With PET-OMAD-S (machine-learned potential), we obtain for MgZn3Se3Te (P3m1) (-0.5% biaxial strain in the (11-20) plane) a cell volume per atom of 24.6 Å³/atom.
In the lab, CaO (Fm-3m) at ambient pressure shows a volume of 13.95 Å³/atom (298 K, diffraction). Calculations on CaO (at 4 GPa) with MACE-MPA-0+D3(BJ) (machine-learned potential) yield a cell volume per atom of 13.3 Å³/atom.
Calculations on Mg2Zn4Ga3 (P-1, No. 2) with DFT (r2SCAN) yield a cell volume per atom of 16.8 Å³/atom.
With r2SCAN+D3(BJ)-ATM, we obtain for Ca2Ti2SnO8 (C2/m) (-1.5% uniaxial strain along [001]) a cell volume per atom of 12.7 Å³/atom.
With DFT (r2SCAN), we obtain for HfZrNb2Ga2 (P4/mmm, No. 123) a cell volume per atom of 18.6 Å³/atom.
With r2SCAN+rVV10, we obtain for Sr2SnTe2S2 (P2_1/m, No. 11) a cell volume per atom of 30.2 Å³/atom.
Calculations on Rb2Ce2Fe4O9 (Cmmm) with r2SCAN+U yield a cell volume per atom of 14.3 Å³/atom.
With TPSS, we obtain for Mg4ZnHgAs4 (P3m1, No. 156) (-4.5% uniaxial strain along [0001]) a cell volume per atom of 20.7 Å³/atom.